{"formula": "Ta2NbFe8Al", "sg": "P3m1", "xc": "r2SCAN meta-GGA", "calculated band gap with SOC [eV]": 0.00}
{"formula": "SnSe1−xTex (x = 0.1)", "sg": "#62", "case": "randomly mixed alloy", "xc": "HSE06 hybrid DFT", "calculated band gap with SOC [eV]": 0.99, "calculated Eg^dir [eV]": 1.33, "lab value": "undoped SnSe0.9Te0.1 (alloy, Pnma): band gap = 0.76 eV (95% dense, UV-Vis-NIR reflectance)"}
{"formula": "Ca5Zn4Sn", "sg": "#123", "xc": "r2SCAN meta-GGA", "calculated band gap with SOC [eV]": 0.00}
{"formula": "Bi3Te", "sg": "#25", "xc": "r2SCAN+rVV10", "calculated band gap with SOC [eV]": 0.00, "lab value": "Bi3Te (phase not stated): band gap = 0 eV (a metal, no gap)"}
{"formula": "Ge2.222Si0.778N4", "sg": "#176", "case": "randomly mixed alloy", "xc": "HSE06 hybrid DFT", "calculated band gap with SOC [eV]": 4.32}
{"formula": "Hf2CuGe", "sg": "#11", "xc": "r2SCAN meta-GGA", "calculated band gap with SOC [eV]": 0.00}
{"formula": "RaHg5", "sg": "#191", "xc": "r2SCAN meta-GGA", "calculated band gap with SOC [eV]": 0.00}
{"formula": "MgPdPt2", "sg": "P4/mmm", "xc": "r2SCAN meta-GGA", "calculated band gap with SOC [eV]": 0.00}
{"formula": "BaSr2PtO6", "sg": "P21/c", "xc": "r2SCAN meta-GGA", "calculated band gap with SOC [eV]": 0.00}
{"formula": "InxAl1−xN (x = 0.883)", "sg": "#186", "case": "randomly mixed alloy", "xc": "HSE06 hybrid DFT", "calculated band gap with SOC [eV]": 1.07, "calculated band gap bowing parameter [eV]": 1.73}
{"formula": "La2Pd2SbAs", "sg": "#187", "xc": "HSE06 hybrid DFT", "calculated band gap with SOC [eV]": 0.00}
{"formula": "Rb4La3PuSe8", "sg": "#166", "xc": "r2SCAN+rVV10", "calculated band gap with SOC [eV]": 0.83}
{"formula": "Rh3Au2In8", "sg": "#65", "xc": "r2SCAN meta-GGA", "calculated band gap with SOC [eV]": 0.00}
{"formula": "CsRuIrAs2", "sg": "#119", "xc": "HSE06 hybrid DFT", "calculated band gap with SOC [eV]": 0.00}
{"formula": "La8PTe4S3", "sg": "#166", "xc": "r2SCAN+rVV10", "calculated band gap with SOC [eV]": 0.00}
{"formula": "Zr5Ir3", "sg": "#193", "xc": "r2SCAN meta-GGA", "calculated band gap with SOC [eV]": 0.00}
{"formula": "EuPt2InSi", "sg": "#129", "xc": "r2SCAN meta-GGA", "calculated band gap with SOC [eV]": 0.00}
{"formula": "ZrTaNi6", "sg": "#187", "xc": "r2SCAN meta-GGA", "calculated band gap with SOC [eV]": 0.00}
{"formula": "LaAu9Ga3", "sg": "#12", "xc": "r2SCAN meta-GGA", "calculated band gap with SOC [eV]": 0.00}
{"formula": "PbMn5Cl12", "sg": "#12", "xc": "r2SCAN+U+rVV10", "calculated band gap with SOC [eV]": 3.67}
{"formula": "(LaxBi1−x)2Sn2O7 (x = 0.1)", "sg": "#227", "case": "randomly mixed alloy", "xc": "HSE06 hybrid DFT", "remark": "The cell didn't keep the structure that is given, since the atoms of one kind of site moved 0.35 Å together, so its values are those of a distorted form", "calculated band gap with SOC [eV]": 3.60, "calculated Eg^dir [eV]": 4.50}
{"formula": "NaAuSnTe2", "sg": "#13", "xc": "r2SCAN+rVV10", "calculated band gap with SOC [eV]": 0.00}
{"formula": "Ca2Rh4Sn3Sb", "sg": "#115", "xc": "r2SCAN meta-GGA", "calculated band gap with SOC [eV]": 0.00}
{"formula": "ZnxMg1−xGeO3 (x = 0.875)", "sg": "#148", "case": "randomly mixed alloy", "xc": "HSE06 hybrid DFT", "calculated band gap with SOC [eV]": 4.56, "calculated Eg^dir [eV]": 4.82, "calculated band gap bowing parameter [eV]": 0.46}